Crystal, Space group, Case, Functional, Remark, Computed Eg [eV], measured
RbCuSbCl6, "P1, triclinic", -, HSE06, -, 2.62, -
Heusler Ru2TiSn, Fm-3m, -, B3LYP, -, 0.96, -
Y2SbSe, R-3m, -, HSE06, -, 0.00, -
Na2CdI4, "I-42m, tetragonal", -, BEEF-vdW, doubtful: it relaxed to a cell whose proportions differ from the given one's by over 8%, 2.96, -
Ba2LaNbO6, "C2/m, monoclinic", +1% [010] uniaxial strain, mTASK, -, 4.40, -
Ba3GdRe2O9, P63/mmc, -, HSE06, -, 0.56, -
BiInS3, Cmc21, -, DD-r²SCANH, -, 2.56, "BiInS3 (Pnma): band gap = 1.3 eV (film, 500 nm, optical absorption)"
MgZrCo2Ni2, "Imm2, orthorhombic", "m/n superlattice, m = 1, n = 1", HISS, -, 0.00, -
YIn3GaN5, R3m, -, evGW0@r²SCAN, -, 0.79, -
GaAl3O6, "R3, rhombohedral", -, HSE06, -, 6.82, "GaAl3O6 (alloy, R-3c): band gap = 7.88 eV (film, XPS energy-loss onset)"
ScPdNS, P4/mmm, -, r2SCAN, -, 0.00, -
Ba2Sr(BO3)2, "C2/m, monoclinic", -, HSE06, -, 5.33, -
PdAu14Ga, "Amm2, orthorhombic", -, r2SCAN, -, 0.00, -
Cu3ScTe4, "P-43m, cubic", -, r²SCAN+rVV10, -, 0.00, -
MoCo3, "Pmmn, orthorhombic", -, HSE12, -, 0.00, -
KPa2O5F, "P4/mmm, tetragonal", -, HSE06, -, 5.05, -
Ca2LiCdGa6, "P-4m2, tetragonal", "m/n superlattice, m = 1, n = 1", HISS, -, 0.00, -
Lu6In5BO18, "Cm, monoclinic", -, r²SCANh, -, 2.48, -
C5H9NO, "P2_1/c, monoclinic", -, r²SCAN+rVV10, -, 4.96, -
PdGeSe4, "P2/m, monoclinic", +2% (100) biaxial strain, HSE06+D3(BJ), -, 0.00, -
Rb3AsO3, "P2_13, cubic", -, HSE06, -, 4.52, -
Cs2CrSe3, "Cmcm, orthorhombic", -, HSE06, -, 0.00, -
EuCd2P2, "P-3m1, trigonal", -, r²SCAN+D3, -, 0.00, "band gap = 1.23 eV (4 K, infrared transmission edge)"
Ti2AgAl3, "P6_3/mmc, hexagonal", -, HSE06, -, 0.00, -
GaAl2N3, I-4m2, -1.5% uniaxial strain along [001], PBE0, -, 5.27, "GaAl2N3 (alloy, P63mc): band gap = 4.87 eV (film, optical transmittance and reflectance)"
Rb2MgBr4, P21/m, -, HSE06, -, 5.31, -
LiNbO2, "P6_3/mmc, hexagonal", -, HSE06, -, 2.40, -
CsK2CrO4, "I-42m, tetragonal", -, HSE06, -, 2.26, -
NbAg2Cu, "P4/mmm, tetragonal", -, HSE06, -, 0.00, -
SrBe2As2, P-3m1, -, HSE06, -, 1.14, -
Ba2CoO4, Pnma, -, r2SCAN, -, 1.42, -
RbTlCdBr4, "P2_1/m, monoclinic", -, HSE06, -, 4.45, -